* CdZn2S3 (space group I-4m2): GGA-PBEsol lowest ω_opt(Γ) (< 0 if imaginary) 60.48 cm⁻¹, mean coefficient of linear thermal expansion at T = 300 K 5.977 ×10⁻⁶ K⁻¹, average Grüneisen parameter at 300 K 0.716, Cp at 300 K 136.98 J/(mol K), absolute entropy at 298.15 K 190.44 J/(mol K)
* Sr2Sc2(B2O5)(BO3)2 (space group P-1): r2SCAN, harmonic upper-to-lower edge frequency ratio of the lowest phonon band gap (r2SCAN, 1 if no gap) 1.11, r2SCAN-calculated energy of zero-point motion 94.9 meV per atom, entropy of lattice vibrations at 298 K at the r2SCAN level 321 J/(mol K)
* Ce2RuN3H (space group Immm), element: H: a learned potential, harmonic, at constant volume, on a structure that the potential relaxed and DFT didn't MLIP harmonic CV(298 K) 132.3 J/(mol K)
* disilver telluride (Ag2Te) (space group P2_12_12_1): r2SCAN+rVV10, quasi-harmonic to first order, at constant pressure r2SCAN-calculated heat capacity Cp at 300 K 75.9 J/(mol K) [experiment: Ag2Te (P21/c): heat capacity 20.9 cal/(mol K) (298 K)]
* Co(OH)3 (space group R3c): r2SCAN+U+rVV10, harmonic, at constant volume CV at 298 K (harmonic, r²SCAN+U) 83.3 J/(mol K)
* bcc elemental tantalum (Ta), at 12 GPa: GGA-PBEsol mean coefficient of linear thermal expansion at T = 300 K 5.429 ×10⁻⁶ K⁻¹, average Grüneisen parameter at 300 K 1.654, Cp at 300 K 25.16 J/(mol K), absolute entropy at 298.15 K 38.90 J/(mol K) [experiment: Ta (Im-3m) at ambient pressure: Grüneisen parameter 1.69 (at normal volume (V/V0 = 1)), heat capacity 25.2 J/(mol K) (273 K), standard entropy 41.5 J/(mol K) (298.15 K, evaluated compilation); Ta (bcc, Im-3m) at ambient pressure: linear thermal expansion coefficient 6.6 10⁻⁶/K]
* NaNi3O6 (space group C2/m): PET-OMat, harmonic (on a structure that the potential relaxed and DFT didn't) edge ratio ν_high/ν_low of the lowest-lying vibrational band gap predicted by an ML potential (1 for a gapless spectrum) 1, MLIP zero-point energy E_ZPE 74.1 meV per atom, S_vib (298 K, MLIP) 167 J/(mol K), MLIP harmonic CV(298 K) 180 J/(mol K)
* Ca3CoScO6 (space group R-3c), element: Ca: a learned potential, harmonic, on a structure that the potential relaxed and DFT didn't edge ratio ν_high/ν_low of the lowest-lying vibrational band gap predicted by an ML potential (1 for a gapless spectrum) 1, MLIP zero-point energy E_ZPE 67.2 meV per atom, S_vib (298 K, MLIP) 186 J/(mol K), average vibrational frequency of Ca from a machine-learning potential 233 cm⁻¹, 1D u_rms (Ca, 298 K, ML potential) 0.069 Å
* RuRhNiAl3 (space group P4mm): GGA-PBEsol lowest ω_opt(Γ) (< 0 if imaginary) 121.8 cm⁻¹, mean coefficient of linear thermal expansion at T = 300 K 8.860 ×10⁻⁶ K⁻¹, average Grüneisen parameter at 300 K 1.821, Cp at 300 K 135.54 J/(mol K), absolute entropy at 298.15 K 147.42 J/(mol K)
* Ni3Si7P10 (space group C2): PBEsol, quasi-harmonic to first order, at constant pressure, with the electrons' part, if any constant-pressure heat capacity at 300 K calculated with PBEsol 412 J/(mol K)
* rock-salt VN (space group Fm-3m), double counting: fixed, kelvin: 600: PBEsol+DMFT at 600 K with a fixed double counting, paramagnetic calculated paramagnetic-phase band gap from dynamical mean-field theory 0.0 eV, DFT+DMFT mass enhancement factor 1.6, electronic specific heat coefficient γ per formula unit from dynamical mean-field theory 6.6 mJ/(mol K²), largest long-time local moment (z component, paramagnetic DMFT) 0.5 Bohr magnetons, maximum DMFT instantaneous local moment √⟨m_z²⟩ 1.81 Bohr magnetons [experiment: VN (B1, Fm-3m): Sommerfeld coefficient 8.6 mJ/(mol K²) (low-temperature specific heat); VN (NaCl type, Fm-3m): band gap 0 eV (a metal, no gap)]
* CsRaBiThO6 (space group F-43m): r2SCAN, harmonic upper-to-lower edge frequency ratio of the lowest phonon band gap (r2SCAN, 1 if no gap) 1.17, r2SCAN-calculated energy of zero-point motion 45.3 meV per atom, entropy of lattice vibrations at 298 K at the r2SCAN level 290 J/(mol K)
* TbFeN2 (space group P4/mmm): PBEsol, harmonic top-to-bottom frequency ratio of the lowest-lying gap in the PBEsol phonon spectrum (1 when there is no gap) 1, E_ZPE from PBEsol phonons 62.9 meV per atom, harmonic lattice entropy at 298 K from PBEsol phonons 84.4 J/(mol K)
* AlCrO3 (space group R-3): PBEsol, quasi-harmonic to first order, at constant pressure constant-pressure heat capacity at 300 K calculated with PBEsol 86.0 J/(mol K)
* body-centered cubic columbium (Nb), at 3 GPa: PET-OMAD-S (machine-learned potential) mean coefficient of linear thermal expansion at T = 300 K 8.318 ×10⁻⁶ K⁻¹, average Grüneisen parameter at 300 K 1.700, Cp at 300 K 24.25 J/(mol K), absolute entropy at 298.15 K 36.54 J/(mol K) [experiment: Nb (Im-3m) at ambient pressure: linear thermal expansion coefficient 7.2 10⁻⁶/K (mean up to 100 C), Grüneisen parameter 1.7, heat capacity 24.5 J/(mol K) (298 K); Nb (bcc, Im-3m) at ambient pressure: standard entropy 36.5 J/(mol K) (298 K, marked uncertain)]
* Hf5Ge3C (space group P63/mcm): PBEsol, quasi-harmonic to first order, at constant pressure, with the electrons' part, if any constant-pressure heat capacity at 300 K calculated with PBEsol 210.6 J/(mol K)
* fluorite-type barium dichloride (BaCl2): PET-OMAD-S (machine-learned potential) lowest ω_opt(Γ) (< 0 if imaginary) 122.8 cm⁻¹, mean coefficient of linear thermal expansion at T = 300 K 30.94 ×10⁻⁶ K⁻¹, average Grüneisen parameter at 300 K 2.345, Cp at 300 K 77.46 J/(mol K), absolute entropy at 298.15 K 128.07 J/(mol K) [experiment: BaCl2 (Pnma): heat capacity 75.1 J/(mol K) (298.15 K), standard entropy 123.68 J/(mol K)]
* scheelite-type PbWO4 (space group I41/a): GGA-PBEsol lowest ω_opt(Γ) (< 0 if imaginary) 52.01 cm⁻¹, mean coefficient of linear thermal expansion at T = 300 K 14.25 ×10⁻⁶ K⁻¹, average Grüneisen parameter at 300 K 1.427, Cp at 300 K 120.18 J/(mol K), absolute entropy at 298.15 K 165.24 J/(mol K) [experiment: linear thermal expansion coefficient 29.5 10⁻⁶/K (single crystal, along c, 298 to 1173 K), heat capacity 28.63 cal/(mol K) (298 K), standard entropy 167.8 J/(mol K) (tetragonal, 298 K)]
* PrW4C4 (space group I4/m): PBEsol, quasi-harmonic to first order, at constant pressure, with the electrons' part, if any constant-pressure heat capacity at 300 K calculated with PBEsol 174.6 J/(mol K)
* Ba4Pd3 (space group I-43d): a learned potential, quasi-harmonic to first order, at constant pressure, on a structure that the potential relaxed and DFT didn't heat capacity at constant pressure at 300 K by a learned potential 177.1 J/(mol K)
* HfTiMoB2 (space group Amm2): PBEsol, harmonic top-to-bottom frequency ratio of the lowest-lying gap in the PBEsol phonon spectrum (1 when there is no gap) 1.49, E_ZPE from PBEsol phonons 63.9 meV per atom, harmonic lattice entropy at 298 K from PBEsol phonons 100.5 J/(mol K)
* PaIr2P2 (space group P-3m1): PBEsol, quasi-harmonic to first order, at constant pressure, with the electrons' part, if any constant-pressure heat capacity at 300 K calculated with PBEsol 115.5 J/(mol K)
* KF (space group Fm-3m): GGA-PBEsol mean coefficient of linear thermal expansion at T = 300 K 33.48 ×10⁻⁶ K⁻¹, average Grüneisen parameter at 300 K 1.619, Cp at 300 K 49.54 J/(mol K), absolute entropy at 298.15 K 66.56 J/(mol K) [experiment: linear thermal expansion coefficient 34.8 10⁻⁶/K (300 K), Grüneisen parameter 1.48 (expansion), heat capacity 49 J/(mol K) (298 K), standard entropy 66.57 J/(mol K) (298 K)]
* alpha-aluminium (Al), at 5 GPa: PET-OMAD-S (machine-learned potential) mean coefficient of linear thermal expansion at T = 300 K 15.91 ×10⁻⁶ K⁻¹, average Grüneisen parameter at 300 K 2.080, Cp at 300 K 22.93 J/(mol K), absolute entropy at 298.15 K 24.11 J/(mol K) [experiment: Al (Fm-3m) at ambient pressure: linear thermal expansion coefficient 23.5 10⁻⁶/K (typical building material), Grüneisen parameter 2.16 (high-temperature harmonic limit, corrected to fixed volume, thermal expansion and bulk modulus), heat capacity 24.7 J/(mol K) (solid), standard entropy 28.3 J/(mol K) (298.15 K, evaluated compilation)]
* Heusler Ru2MnSb: PBEsol, quasi-harmonic to first order, at constant pressure, with the electrons' part, if any constant-pressure heat capacity at 300 K calculated with PBEsol 96.8 J/(mol K)
* NaEr2Hg6 (space group P6/mmm): PBEsol, quasi-harmonic to first order, at constant pressure, with the electrons' part, if any constant-pressure heat capacity at 300 K calculated with PBEsol 238.5 J/(mol K)
* KNaSe (space group P4/nmm), element: K: a learned potential, harmonic, at constant volume, on a structure that the potential relaxed and DFT didn't MLIP harmonic CV(298 K) 72.3 J/(mol K)
* CaAg2Ge2 (space group I4/mmm), element: Ca: a learned potential, harmonic, on a structure that the potential relaxed and DFT didn't edge ratio ν_high/ν_low of the lowest-lying vibrational band gap predicted by an ML potential (1 for a gapless spectrum) 1.34, MLIP zero-point energy E_ZPE 24.3 meV per atom, S_vib (298 K, MLIP) 197.0 J/(mol K), average vibrational frequency of Ca from a machine-learning potential 144 cm⁻¹, 1D u_rms (Ca, 298 K, ML potential) 0.107 Å
* Sc4SbP3 (space group Pm-3m): PET-OMAD-S (machine-learned potential) mean coefficient of linear thermal expansion at T = 300 K 10.10 ×10⁻⁶ K⁻¹, average Grüneisen parameter at 300 K 1.467, Cp at 300 K 184.24 J/(mol K), absolute entropy at 298.15 K 221.04 J/(mol K)
* B2 RhZn: PET-OMAD-S (machine-learned potential) mean coefficient of linear thermal expansion at T = 300 K 11.33 ×10⁻⁶ K⁻¹, average Grüneisen parameter at 300 K 2.168, Cp at 300 K 47.98 J/(mol K), absolute entropy at 298.15 K 63.76 J/(mol K)
* Heusler Co2TiGa: a learned potential, quasi-harmonic to first order, at constant pressure, on a structure that the potential relaxed and DFT didn't heat capacity at constant pressure at 300 K by a learned potential 92.4 J/(mol K)
* rock salt sodium hydride (NaH): GGA-PBE (remark: doubtful) mean coefficient of linear thermal expansion at T = 300 K 37.47 ×10⁻⁶ K⁻¹, average Grüneisen parameter at 300 K 1.288, Cp at 300 K 36.14 J/(mol K), absolute entropy at 298.15 K 38.96 J/(mol K) [experiment: linear thermal expansion coefficient 64 10⁻⁶/K (295 K, quoted from Handbook of Physical Quantities), heat capacity 36.4 J/(mol K) (298.15 K, evaluated compilation), standard entropy 40.02 J/(mol K) (298 K)]